compound & system & functional & isotropic average of the lattice thermal conductivity tensor at 300 K (Boltzmann transport, r2SCAN meta-GGA) [W/(m K)] & lattice thermal conductivity along the least conductive direction at 300 K (r2SCAN) [W/(m K)] & highest-to-lowest directional ratio of lattice thermal conductivity κ$_l$ at 300 K obtained by solving the BTE with r2SCAN force constants & average relative linewidth ⟨Γ/ω⟩ at 300 K from the r2SCAN phonon Boltzmann equation [%] & fractional contribution of intermode tunnelling to κ$_{ph}$ at T = 300 K from the phonon Boltzmann equation in r2SCAN [%] & experiment \\
\hline
rhombohedral CuScO$_2$ & temperature: 300 & Boltzmann equation in r2SCAN & 22.29 & 18.9 & 1.54 & 1.62 & 0.68 & - \\
C-type Lu$_2$Si$_2$O$_7$ & temperature: 300 & Boltzmann equation in r2SCAN & 9.02 & 6.90 & 1.62 & 1.63 & 2.48 & thermal conductivity = 8.7 W/(m K) (polycrystal, 295 K, steady-state thermoreflectance) \\